Formula & Space group & Case & experiment & Theory & Remark & Result \\
\hline
V3WIr4 & Pmmm & - & - & r2SCAN & - & N(EF) with SOC 0.90 per eV per atom; spin-orbit-corrected cohesive energy E_coh 6.36 eV per atom \\
orthorhombic AlInN2(010) [wurtzite (10-10)] covered by cubic Lu2O3(100) & - & - & - & r²SCAN+rVV10 with HSE06 band edges & - & valence-band edge of Lu2O3 above that of AlInN2 -1.09 eV; conduction-band edge of Lu2O3 above that of AlInN2 2.11 eV \\
NdVO4 & I41/amd & - & highest zone-centre phonon 871 cm⁻¹ (Raman) & HSE06 & without LO-TO splitting & highest optical phonon frequency at Γ 922 cm^-1 \\
Li2AgSn & F-43m & - & - & r2SCAN & - & avg. Im ε_inter for λ from 800 to 2500 nm 7.9 \\
SrTaRuAs2 & I-4m2 & - & - & r2SCAN & - & 450 nm reflectance 43 %; 550 nm reflectance 40 %; 633 nm reflectance 36 %; 650 nm reflectance 36 % \\
Pd2MnSn & Fm-3m & - & ordered moment 4.2 μB (for Mn) & OFR2 & - & μ_spin(Mn) 3.99 μ_B \\
NiZn2 & Cmcm & - & - & r2SCAN & - & volume 12.2 Å³ per atom \\
Fe5Al8 & I-43m & - & - & MS-B86bl & - & mean density of states in a window of roughly ±0.4 eV centred on EF 0.373 states/eV per atom; degree of spin polarisation around EF -39.25 %; maximum local spin moment 1.996 μ_B \\
BaYAgS3 & Cmcm & n-type carriers & - & HSE06 with spin–orbit coupling & - & absolute Seebeck coefficient S(T = 900 K) at doping level N = 1e+18 cm⁻³ -598 uV/K; absolute Seebeck coefficient S(T = 900 K) at doping level N = 1e+19 cm⁻³ -401 uV/K; absolute Seebeck coefficient S(T = 900 K) at doping level N = 1e+20 cm⁻³ -212 uV/K; absolute Seebeck coefficient S(T = 900 K) at doping level N = 1e+21 cm⁻³ -70 uV/K \\
RuBrF3 & Cmmm & - & - & r²SCAN+rVV10 & - & me* 11.00 m_0 \\
LaPd2O4 & I41/a & - & - & r2SCAN & - & net spin moment 0.07 μB per atom \\
LuGe2 & Cmcm & - & - & r2SCAN & - & average volume of lutetium atoms by Bader partitioning 14.8 Å³; average volume of germanium atoms by Bader partitioning 22.5 Å³ \\
SnZrF6 & R-3 & - & - & r²SCAN+D3(BJ) & - & static dielectric constant 14.4 \\
Ag2InBS4 & I-4 & Ag vacancy, Wyckoff 2c, x = 0, y = 0.5, z = 0.25, in the chemical potential limit that most favors the defect & - & r²SCAN with HSE06 band edges & - & formation energy with the Fermi level at midgap 0.09 eV \\
Ba2InGa3Sn4 & P-4m2 & - & - & r2SCAN & - & ρλ along the worst axis 117 ×10⁻¹⁶ Ω m² \\
Hf2Co5AlB2 & P4/mbm & - & - & r2SCAN & - & electric field gradient (EFG) Vzz at hafnium nuclei -10.4 ×10²¹ V/m²; η of the EFG at Hf 0.07; Hf quadrupolar coupling magnitude 847 MHz; highest ν_NQR(Hf) 181 MHz; electric field gradient (EFG) Vzz at aluminum nuclei 0.89 ×10²¹ V/m²; η of the EFG at Al 0.00 \\
Pd2AuSe3 & P-3m1 & - & - & r2SCAN & - & 450 nm reflectance 62 %; 550 nm reflectance 62 %; 633 nm reflectance 62 %; 650 nm reflectance 61 % \\
SnHfSiGeO7 & P1 & - & - & LDA & doubtful: it includes the strain energy of another functional's geometry & heat of formation -2.64 eV per atom \\
Na2LuMoO4(PO4) & Ibca & H in an interstitial position, at the chemical potential limit most favorable to the defect & - & r²SCAN with HSE06 band edges & further charges may be stable & defect formation energy ΔHD,q (q = +1, EF = EV) -2.61 eV; defect formation energy ΔHD,q (q = 0, EF = EV) 1.93 eV; defect formation energy ΔHD,q (q = -1, EF = EV) 6.38 eV \\
LaGe & Cmcm & (100) surface, film 9.1 angstroms in thickness & - & PBEsol & - & mean density of states in a window of roughly ±0.2 eV centred on EF 0.893 states/eV per atom \\
Pm-3m VIr3(110) on I41/amd ScVO4(101) & - & - & - & r²SCAN+rVV10 with HSE06 band edges & this method failed a lab check: a barrier's change between two metals on one substrate & barrier height ΦBn 0.39 eV; barrier height ΦBp 3.75 eV \\
C26H6F10N2 & P-1 & - & - & r²SCAN+rVV10 shifted to the HSE06 gap & - & calculated absorption edge offset above Eg 0.05 eV; E_onset (direct absorption, α = 10/μm) 3.58 eV; direct optical absorption coefficient α at λ = 589 nm 0.00 per μm; ideal solar cell efficiency for a 0.5 μm thick absorber with direct absorption only 1.1 % \\
MgCdZnSe3 & P3m1 & (11-20) surface, film 10.4 angstroms in thickness & - & HSE06 & - & calculated energy band gap 2.70 eV \\
AgZn7Ga4 & P-3m1 & - & - & r2SCAN & - & hyperbolic spectral bandwidth Δ(ħω) 0.00 eV; avg. Im ε_inter for λ from 800 to 2500 nm 74 \\